Computed values

r2SCAN+rVV10 run on LaInTe2 (#166) finished: cell volume per atom = 36 A^3/atom
Stillinger-Weber (force field) run on ordered Cd0.75Hg0.25S (#38) finished: cell volume per atom = 27 A^3/atom
PET-MAD-S 1.6 (machine-learned potential) run on Pb2SnHgTe4 (#65) finished: cell volume per atom = 33 A^3/atom
r2SCAN+rVV10 run on NaHg2AlTe4 (I-42m) finished: cell volume per atom = 34 A^3/atom
DFT-PBEsol run on LaAgW2O8 (#82) finished: cell volume per atom = 14 A^3/atom
DFT-r2SCAN run on Na2Pd3P (P4332) finished: cell volume per atom = 16 A^3/atom
r2SCAN+rVV10 run on ordered Rb0.5Na0.5Br (#166) finished: cell volume per atom = 32 A^3/atom
DFT-r2SCAN run on TiHCl (#166) finished: cell volume per atom = 15 A^3/atom
DFT-r2SCAN run on PbTh2N2 (#139) finished: cell volume per atom = 24 A^3/atom
r2SCAN+D3(BJ) run on MoVS2Se2 (#187) finished: cell volume per atom = 19 A^3/atom
r2SCAN+rVV10 run on TiSeS (P3m1) finished: cell volume per atom = 21 A^3/atom
DFT-PBEsol run on ReAlGe (#129) finished: cell volume per atom = 14 A^3/atom
rigid-ion Morse (force field) run on MgZn3O4 (P-4m2), +3% biaxial strain in the (001) plane finished: cell volume per atom = 12 A^3/atom
MACE-MPA-0 (machine-learned potential) run on RhNiIn2 (P4/mmm) finished: cell volume per atom = 16 A^3/atom
DFT-r2SCAN run on Zn0.75Mg0.25GeO3 (#148), random solid solution finished: cell volume per atom = 10 A^3/atom
r2SCAN+rVV10 run on Ca6Bi2NS (#225) finished: cell volume per atom = 26 A^3/atom
DFT-r2SCAN run on Sr2ZnO2Cl2 (#139) finished: cell volume per atom = 18 A^3/atom
DFT-PBEsol run on Ca2CO4 (Pnma) finished: cell volume per atom = 12 A^3/atom
DFT-PBEsol run on ScSeF (#129) finished: cell volume per atom = 15 A^3/atom
DFT-r2SCAN run on Y3PdCu2Al3 (#189) finished: cell volume per atom = 19 A^3/atom
revTPSS run on MnP-type PdSi (Pnma), at 3 GPa finished: cell volume per atom = 14 A^3/atom; vs measured: PdSi (Pnma) at ambient pressure: volume 14.51 Å³/atom (diffraction)
r2SCAN+D3(BJ)-ATM run on MgIr2Sn2 (P-3m1) finished: cell volume per atom = 19 A^3/atom
DFT-r2SCAN run on Ce2Ni2Rh4B (#139) finished: cell volume per atom = 15 A^3/atom
DFT-PBEsol run on ordered HgS0.25Te0.75 (#156) finished: cell volume per atom = 32 A^3/atom
DFT-r2SCAN run on Fr3NbF8 (#121) finished: cell volume per atom = 20 A^3/atom
DFT-r2SCAN run on LiPa5S8 (#5) finished: cell volume per atom = 20 A^3/atom
DFT-PBEsol run on CdTa3B8 (#191) finished: cell volume per atom = 10 A^3/atom
DFT-r2SCAN run on Li2PtAl2 (#139) finished: cell volume per atom = 15 A^3/atom
r2SCAN+rVV10 run on K3USn2S6 (#12) finished: cell volume per atom = 27 A^3/atom
DFT-r2SCAN run on orthorhombic CaHfO3 finished: cell volume per atom = 13 A^3/atom
DFT-r2SCAN run on α-Eu2GeS4 finished: cell volume per atom = 25 A^3/atom; vs measured: Eu2GeS4 (P21/m): volume 24.56 Å³/atom (diffraction)
TM run on Fe3Ge (Pm-3m), +2% biaxial strain in the (001) plane finished: cell volume per atom = 12 A^3/atom; vs measured: unstrained Fe3Ge (P63/mmc): volume 12.21 Å³/atom (diffraction)